Simulation summary

Mn2PbO6 [#162] by r²SCAN+U -> formation energy relative to the convex hull 0.0 meV atom⁻¹, density 7.11 g/cc, formation energy per atom including spin-orbit coupling -1.578 eV per atom
AlGa8Zn5 [#82] by r²SCAN -> ε_2^inter(3 eV) 13, ε_2^inter(5 eV) 2.4
Ga2ZnSiAs4 [#121] by r²SCAN + SOC -> intrinsic Seebeck coefficient along the a axis at 600 K -541 μV K⁻¹, intrinsic Seebeck coefficient along the a axis at 900 K -362 μV K⁻¹, intrinsic Seebeck coefficient along the c axis at 600 K -434 μV K⁻¹, intrinsic Seebeck coefficient along the c axis at 900 K -249 μV K⁻¹
NbO2 [#14] by r²SCAN -> ratio of bulk modulus to shear modulus 2.37, compressional wave velocity 7.50 km s⁻¹, transverse wave speed c_T 3.90 km s⁻¹, average speed of sound 4.36 km s⁻¹, Debye temp. 586 K, minimum phonon thermal conductivity 1.7 W m⁻¹ K⁻¹; vs experimental value: NbO2 (tetragonal, I41/a): longitudinal speed of sound = 7.877 km/s (298 K, Hill average from single-crystal constants, ultrasonic pulse), transverse speed of sound = 4.041 km/s (296 K, Hill average from single-crystal constants, ultrasonic pulse), Debye temperature = 597.1 K (298 K, from elastic constants, Hill average from single-crystal constants, ultrasonic pulse)
LuAgCs2F6 [#225] by r²SCAN -> electric field gradient V_zz at Cs 0.00 ×10²¹ V/m², electric field gradient V_zz at Ag 0.00 ×10²¹ V/m², electric field gradient V_zz at Lu 0.00 ×10²¹ V/m², electric field gradient V_zz at F 3.33 ×10²¹ V/m², (V_xx − V_yy)/V_zz at the F site 0.00
ordered Ba0.5Sr0.5CoRh2In4 [#10] by GGA-PBEsol -> θ_D from the mean sound velocity 258.8 K
rock-salt RbCl [Fm-3m] by r²SCAN+rVV10 -> shear modulus 8.7 GPa, elastic modulus 22.6 GPa, Poisson's coefficient ν 0.30, density 2.86 g/cc, B 18.6 GPa, Ranganathan–Ostoja-Starzewski anisotropy index 3.7; vs experimental value: shear modulus = 7.8 GPa, Young's modulus = 21 GPa (cubic, polycrystal, 293 K), Poisson's ratio = 0.297 (rock salt, 295 K, Hill average from single-crystal stiffnesses, ultrasonic pulse), density = 2.8222 g/cm³ (single crystal, 222 K), bulk modulus = 15.6 GPa (ultrasonic)
HfSrO3 [#63] by HSE -> calculated minimum vertical band gap 5.563 eV; vs experimental value: HfSrO3 (Pnma): band gap = 6.1 eV (film, spectroscopic ellipsometry)
Al3AuPd4La2 [#115] by r²SCAN -> La 5d projected DOS at the Fermi level (states/eV per La atom) 0.75, La 4f projected DOS at the Fermi level (states/eV per La atom) 0.093, Pd 4d projected DOS at the Fermi level (states/eV per Pd atom) 0.23, Au 5d projected DOS at the Fermi level (states/eV per Au atom) 0.083, Al 3p projected DOS at the Fermi level (states/eV per Al atom) 0.61
SrB4O7 [#5] by HSE -> cell volume per atom 8.4 Å³/atom; vs experimental value: SrB4O7 (Pmn21): volume = 8.42 Å³/atom (diffraction)
ordered Ba0.75Ca0.25I2 [#8] by r²SCAN+rVV10 -> formation energy relative to the convex hull 51 meV atom⁻¹, cohesive energy per atom 3.69 eV per atom, density 4.45 g/cc, formation energy per atom including spin-orbit coupling -1.965 eV per atom
VTeF2 [#13] by r²SCAN+U+rVV10 -> density 4.87 g/cc
Al2Pd3NiLa2 [#156] by r²SCAN -> 5d orbital population per La atom (occupied states) 2.0, La 5d-band center vs. E_F (occupied states) -2.45 eV, 4f orbital population per La atom (occupied states) 0.2, La 4f-band center vs. E_F (occupied states) -2.13 eV, 3d orbital population per Ni atom (occupied states) 8.9, Ni 3d-band center vs. E_F (occupied states) -1.72 eV
UThBa2S6 [#14] by r²SCAN+rVV10 -> hole eff. mass (c direction) 14 mₑ, m_h* along b 23 mₑ, hole effective mass along a* 33 mₑ
TmPrRb2S4 [#10] by HSE (remark: 4f levels left out) -> calculated min. direct gap 3.10 eV
NaO3 [#4], at a pressure of 20 GPa by HSE (remark: doubtful: the cell's symmetry or starting geometry may have kept it from a lower structure) -> frequency of the lowest Γ-point optical mode (negative values denote imaginary frequencies) 86.85 cm^-1
CuB2C8N8 [#12] by r²SCAN+rVV10 -> formation energy relative to the convex hull 633 meV atom⁻¹, cohesive energy per atom 5.82 eV per atom, density 1.74 g/cc
HfZr2Ga [P4/mmm] by r²SCAN -> electric field gradient V_zz at Hf -7.16 ×10²¹ V/m², (V_xx − V_yy)/V_zz at the Hf site 0.00, absolute value of the nuclear quadrupole coupling constant of hafnium 583 MHz, highest zero-field quadrupole resonance frequency of the Hf nuclei 125 MHz, electric field gradient V_zz at Zr -1.56 ×10²¹ V/m², (V_xx − V_yy)/V_zz at the Zr site 0.24
RuNi4Hf [#216] by r²SCAN -> formation energy -0.27 eV per atom
RhAgF6 [#14] by HSE -> optical permittivity ε_opt 3.92, real part of the refractive index 1.98, birefringence Δn 0.457, reflectance R (hν < E_g) 0.108, electronic polarizability 13.1 Å³ per formula unit
Ni7P6O24 [#2] by r²SCAN+U -> density 4.14 g/cc, formation energy with respect to competing phases 86 meV atom⁻¹, DOS(E_F) 0.26 per eV per atom
Sn6Mn6Sc [#191] by r²SCAN+DMFT at 600 K with a fixed double counting -> relative change in resistivity for a tenfold reduction in the assumed scattering rate 1 %, thermoelectric power factor S²σ of the paramagnetic phase at 600 K from DMFT 0.1 μW/(cm K²), κ_el (DMFT, PM phase, T = 600 K) 6.5 W m⁻¹ K⁻¹
RuFr2O2F4 [#12] by r²SCAN -> energy separation ΔE to the next valence band 1.62 eV
VSrO3 [#63] by r²SCAN+U -> magnetic transition temperature (MFA) 92 K, paramagnetic Curie–Weiss temperature 92 K
In4AuCoLa12 [#189] by GGA-PBEsol -> frequency of the lowest Γ-point optical mode (negative values denote imaginary frequencies) -28.90 cm^-1
Cs2PdC2O6 [#12] by r²SCAN -> average net Bader charge per Cs atom 0.90 e, average net Bader charge per Pd atom 0.94 e, average net Bader charge per C atom 2.32 e, average net Bader charge per O atom -1.23 e
ordered Mg0.5Zn0.5Ge0.5Si0.5As2 [#82], ε_[110] = -1.2%, uniaxial by MACE-MPA-0 (machine-learned potential) -> elastic strain energy 0.753 meV atom⁻¹, uniaxial stress σ (positive in tension) -0.840 GPa
Hf3Ge2 [P4/mbm] by MS-PBEl -> density of electronic states g(E) within roughly 0.2 eV on either side of the Fermi level 0.700 states/eV per atom
LaAuZn [P-6m2] by r²SCAN -> ħω_p (intraband, unscreened) 4.62 eV, minimum unscreened ħω_p over polarizations 3.96 eV, lowest bulk plasmon energy 12.29 eV, −ε′/ε″ (633 nm) 0.95, α_s (opaque sample) 33 %, visible light transmittance of a 10 nm film 41 %
CoO5S [#15] by r²SCAN+U -> electric field gradient V_zz at Co 9.41 ×10²¹ V/m², (V_xx − V_yy)/V_zz at the Co site 0.25, absolute value of the nuclear quadrupole coupling constant of cobalt 95.6 MHz, highest zero-field quadrupole resonance frequency of the Co nuclei 20.4 MHz, electric field gradient V_zz at S 2.45 ×10²¹ V/m², (V_xx − V_yy)/V_zz at the S site 0.69
C13H15FO2 [P-1] by HSE -> calculated energy gap 5.53 eV
BiSr2SbO6 [#12], electron transport by HSE06 + SOC -> maximum PF/τ at 300 K with a Seebeck coefficient of at least 100 μV/K in magnitude 5.4 ×10¹⁰ W/(m K² s), maximum PF/τ at 600 K with a Seebeck coefficient of at least 100 μV/K in magnitude 28 ×10¹⁰ W/(m K² s)